{"compound": "Gd7RuI12", "space_group": "R-3", "method": "r2SCAN+rVV10", "elastic constant (C15) [GPa]": -1.5}
{"compound": "Lu4Al2O9", "space_group": "P21/c", "method": "DFT-HSE06", "computed band gap [eV]": 5.77}
{"compound": "NbVO5", "space_group": "P4/nmm", "system": "(101) surface, O-terminated, with O and O beneath, from the bulk band edges", "method": "DFT-HSE06", "surface ionization energy [eV]": 9.50}
{"compound": "SnP2S6", "space_group": "R3", "method": "r2SCAN+rVV10 and r2SCAN", "electron Frohlich coupling": 0.859, "electron polaron binding [meV]": 26, "electron polaron mass [m_e]": 0.53, "hole Frohlich coupling": 1.42, "hole polaron binding [meV]": 42, "hole polaron mass [m_e]": 1.6}
{"compound": "K4PdPu3O12", "space_group": "Im-3m", "method": "r2SCAN+U", "mean Bader basin volume (K) [Å³]": 17.7, "mean Bader basin volume (Pd) [Å³]": 14.8, "mean Bader basin volume (Pu) [Å³]": 13.6, "mean Bader basin volume (O) [Å³]": 14.2}
{"compound": "LaThN2I", "space_group": "P21/m", "method": "r2SCAN+rVV10", "computed least direct gap [eV]": 2.57, "computed band gap with spin-orbit coupling [eV]": 2.35}
{"compound": "Ta2AlC MAX phase", "system": "(11-20) surface, 7.7 Å thick", "method": "DFT-PBEsol", "density of states within about 0.2 eV of the Fermi level [states/eV per atom]": 0.681}
{"compound": "Rb2PbSeS", "space_group": "P21/m", "method": "r2SCAN+rVV10 shifted to the HSE06 gap", "refractive index at long wavelengths": 2.26, "electronic permittivity": 5.10, "refractive index at 589 nm": 2.65, "birefringence at long wavelengths": 0.242, "birefringence at 589 nm": 0.494, "onset of direct absorption at 1 per μm [eV]": 2.02}
{"compound": "amorphous Ge39Si10Te31Se20", "method": "r2SCAN+rVV10", "remark": "a learned potential made the glass", "density [g/cm³]": 4.854, "Young's modulus [GPa]": 26.947, "mean coordination": 2.973, "mean bond length [Å]": 2.563, "formation energy [eV/atom]": -0.030}
{"compound": "Pt2Ag3Au", "space_group": "P-3m1", "method": "DFT-r2SCAN", "states at Fermi level with spin-orbit coupling [per eV per atom]": 0.36}
{"compound": "anhydrous cadmium sulfate", "space_group": "Cmcm", "method": "DFT-r2SCAN", "energy above hull [meV/atom]": 0.0, "cohesive energy [eV/atom]": 4.10, "density [g/cm³]": 4.39, "measured": "CdSO4 (rhombic, Pmn21): density = 4.69 g/cm³"}
{"compound": "SrGa2", "space_group": "P6/mmm", "method": "DFT-r2SCAN", "formation energy [eV per atom]": -0.60}
{"compound": "Y5N4", "space_group": "C2/c", "method": "DFT-r2SCAN", "formation energy [eV per atom]": -1.73}
{"compound": "Pt2B", "space_group": "P63/mmc", "method": "DFT-r2SCAN", "formation energy [eV per atom]": -0.19}
{"compound": "InGaIrO6", "space_group": "P-31c", "method": "DFT-r2SCAN", "rms displacement along one axis at 298 K (In) [Å]": 0.065, "rms displacement along one axis at 298 K (Ga) [Å]": 0.068, "rms displacement along one axis at 298 K (Ir) [Å]": 0.053, "rms displacement along one axis at 298 K (O) [Å]": 0.074}
{"compound": "ScNiRhPt", "space_group": "Pmmm", "method": "DFT-r2SCAN", "states at Fermi level with spin-orbit coupling [per eV per atom]": 0.66, "cohesive energy with spin-orbit coupling [eV/atom]": 5.50}
{"compound": "SrZrV2O8", "space_group": "P-3m1", "system": "p-type conduction", "method": "HSE06 + SOC", "Seebeck coefficient at 600 K (doping 1e+18 per cm³) [μV/K]": 711, "Seebeck coefficient at 600 K (doping 1e+19 per cm³) [μV/K]": 513, "Seebeck coefficient at 600 K (doping 1e+20 per cm³) [μV/K]": 317, "Seebeck coefficient at 600 K (doping 1e+21 per cm³) [μV/K]": 148}
{"compound": "FeNi2PdPt", "space_group": "P21/m", "method": "DFT-r2SCAN", "states at the Fermi level per eV per atom of its element (Fe 3d)": 0.54, "states at the Fermi level per eV per atom of its element (Ni 3d)": 1.02, "states at the Fermi level per eV per atom of its element (Pd 4d)": 0.56, "states at the Fermi level per eV per atom of its element (Pt 5d)": 0.53}
{"compound": "TiGaGe", "space_group": "Cmcm", "system": "(151) surface", "method": "DFT-r2SCAN", "work function [eV]": 4.09}
{"compound": "TaCo4Ge6", "space_group": "I-42m", "method": "PET-OMat-S (machine-learned potential)", "bulk modulus [GPa]": 141}
{"compound": "tetragonal CuGaTe2 (110) with a cubic GaSb (110) overlayer", "method": "r2SCAN+rVV10", "valence offset (film less substrate) [eV]": 0.15}
{"compound": "Y2PdAu3Ge4", "space_group": "P-4m2", "method": "DFT-r2SCAN", "states at Fermi level with spin-orbit coupling [per eV per atom]": 0.34}
{"compound": "MgIrAgIn", "space_group": "F-43m", "system": "neutral Ir vacancy, 32-atom cell, from the pure elements", "method": "OFR2", "remark": "doubtful: it includes the strain energy of another functional's geometry", "formation energy [eV]": 0.26}
{"compound": "Y5Si3", "space_group": "P63/mcm", "method": "DFT-r2SCAN", "plasma frequency [eV]": 1.69, "rms Fermi velocity [×10⁵ m/s]": 2.28, "resistivity times mean free path [×10⁻¹⁶ Ω m²]": 42.5, "lowest plasma frequency [eV]": 1.66, "highest plasma frequency [eV]": 1.74, "resistivity times mean free path along best axis [×10⁻¹⁶ Ω m²]": 34.4}
{"compound": "SrCa2Ga", "space_group": "Pnma", "method": "DFT-r2SCAN", "magnetic moment [μB per atom]": 0.24}
{"compound": "luzonite-type InGa3P4", "system": "gallium interstitial", "method": "r2SCAN with HSE06 band edges", "remark": "further charges may be stable", "unpaired electrons (charge +3)": 0.00, "unpaired electrons (charge +2)": 1, "unpaired electrons (charge +1)": 0.00}
{"compound": "copper manganese antimonide", "space_group": "F-43m", "method": "DFT-r2SCAN", "largest spin moment within a sphere [μB]": 4.20, "measured": "ordered moment = 3.95 μB (cubic half-Heusler, for Mn)"}
{"compound": "Ag4ZnIn2", "space_group": "C2/m", "method": "DFT-r2SCAN", "quadrupole coupling size (In) [MHz]": 223, "highest NQR line (In) [MHz]": 36.4}
{"compound": "Th5Sb4As", "space_group": "R-3m", "method": "r2SCAN+rVV10", "plasma frequency [eV]": 3.66, "rms Fermi velocity [×10⁵ m/s]": 4.67, "resistivity times mean free path [×10⁻¹⁶ Ω m²]": 18.4, "lowest plasma frequency [eV]": 3.30, "highest plasma frequency [eV]": 3.83, "resistivity times mean free path along best axis [×10⁻¹⁶ Ω m²]": 17.2}
{"compound": "orthorhombic LaGaO3 (001) with an orthorhombic CaTiO3 (001) overlayer", "method": "r2SCAN+rVV10 with HSE06 band edges", "valence offset (film less substrate) [eV]": -0.160, "conduction offset (film less substrate) [eV]": -1.74}
{"compound": "RbYMnWO6", "space_group": "P21", "method": "r2SCAN+U", "formation energy [eV per atom]": -2.67}
{"compound": "C12H17NO4", "space_group": "C2/c", "method": "r2SCAN+rVV10", "energy above hull [meV/atom]": 145, "cohesive energy [eV/atom]": 4.70, "density [g/cm³]": 1.36}